Calculated properties

Within r²SCAN, tetragonal Sr2ZrIr4Ge3 (space group No. 115) is found to have a formation energy relative to the convex hull of 37 meV per atom, an atomization energy per atom of 5.67 eV atom⁻¹, a D(EF) of 0.48 per eV per atom, a γ_band of 11.4 mJ/(mol K²), a theoretical density of 10.62 g cm⁻³ and a formation enthalpy with spin-orbit coupling of -0.712 eV atom⁻¹.
trigonal Fe3Ti2Si (space group No. 164) was studied in PET-OMAD-S (machine-learned potential) (remark: doubtful: differences from other cells or methods may come from unequal k-meshes, smearings or other settings), where its entropy at 298.15 K equals 129.48 J/(mol K).
tetragonal Nb5GaGe2 (space group No. 140) was studied in r²SCAN, where its formation energy relative to the convex hull equals 0.0 meV per atom, its atomization energy per atom equals 5.87 eV atom⁻¹, its D(EF) equals 0.61 per eV per atom, its γ_band equals 11.60 mJ/(mol K²) and its theoretical density equals 8.45 g cm⁻³.
Within PET-OMat, harmonic, on a structure that the potential relaxed and DFT didn't, Zn3RuO5 (space group Pmm2) is found to have an ω_upper/ω_lower of the lowest phonon gap (MLIP, 1 if none) of 1, a MLIP zero-point energy E_ZPE of 61.6 meV per atom and a vibrational entropy at 298 K by a learned potential of 186.3 J/(mol K).
Ag3RuBr7 (space group Cm) was studied in r2SCAN+rVV10, where its formation energy relative to the convex hull equals 59 meV per atom, its atomization energy per atom equals 2.76 eV atom⁻¹, its D(EF) equals 0.11 per eV per atom, its γ_band equals 2.9 mJ/(mol K²) and its theoretical density equals 5.65 g cm⁻³.
tetragonal gadolinium vanadate (GdVO4) (space group No. 88) was studied in r²SCAN, where its equilibrium volume at room temperature equals 12.30 Å3/atom, its density at room temperature equals 6.12 g cm⁻³, its static bulk modulus equals 151 GPa, its bulk modulus at 0 K equals 148 GPa, its bulk modulus at room temperature equals 145 GPa and its constant-pressure heat capacity at room temperature equals 112.8 J/(mol K). In the lab, GdVO4 (I41/amd) shows a volume of 13.63 Å³/atom (diffraction) and a bulk modulus of 114.6 GPa (powder, ultrasonic measurements). In the lab, GdVO4 (zircon type, I41/amd) shows a heat capacity of 136.27 J/(mol K) (single crystal, 330 K, Nd-doped). In the lab, GdVO4 (zircon, I41/amd) shows a density of 5.48 g/cm³ (single crystal).
monoclinic La3Au4Ga7 (space group No. 12) was studied in r²SCAN, where its formation energy relative to the convex hull equals 64 meV per atom, its atomization energy per atom equals 3.94 eV atom⁻¹, its D(EF) equals 0.36 per eV per atom, its γ_band equals 12.0 mJ/(mol K²), its theoretical density equals 9.68 g cm⁻³ and its formation enthalpy with spin-orbit coupling equals -0.724 eV atom⁻¹.
Within r²SCAN, monoclinic LiAlB2O5 (space group No. 15) is found to have a phonon contribution to the entropy (T = 50 K) of 7.2 J/(mol K), a phonon contribution to the entropy (T = 100 K) of 28.8 J/(mol K), a phonon contribution to the entropy (T = 200 K) of 77.4 J/(mol K), a phonon contribution to the entropy (T = 298 K) of 122.4 J/(mol K), a phonon contribution to the entropy (T = 600 K) of 233.1 J/(mol K) and a phonon contribution to the entropy (T = 1000 K) of 333.0 J/(mol K).
CrCoAs (space group Pnma) was studied in r²SCAN, where its formation energy relative to the convex hull equals 56 meV per atom, its atomization energy per atom equals 3.91 eV atom⁻¹, its D(EF) equals 0.35 per eV per atom, its γ_band equals 2.49 mJ/(mol K²) and its theoretical density equals 7.73 g cm⁻³.
Within r2SCAN, quasi-harmonic to first order, at constant pressure, with the electrons' part, if any, rock-salt scandium nitride (ScN) (space group No. 225) is found to have a CP (r²SCAN, T = 300 K) of 38.2 J/(mol K). When it is measured, the heat capacity is 37.1 J/(mol K) (298.15 K).
Within PBEsol, rock-salt YSb (space group Fm-3m) is found to have a direction-averaged CLTE at room temperature of 10.34 10⁻⁶/K, a Grüneisen coefficient at a temperature of 300 K of 1.444, a Cp (300 K) of 48.86 J/(mol K) and an entropy at 298.15 K of 77.80 J/(mol K).
triclinic SrVF6 (space group No. 2) was studied in r2SCAN+U, where its constant-volume heat capacity at 50 K equals 42.4 J/(mol K), its constant-volume heat capacity at 100 K equals 90.4 J/(mol K), its constant-volume heat capacity at 200 K equals 142.4 J/(mol K), its constant-volume heat capacity at 298 K equals 166.4 J/(mol K), its constant-volume heat capacity at 600 K equals 189.6 J/(mol K) and its constant-volume heat capacity at 1000 K equals 196.0 J/(mol K).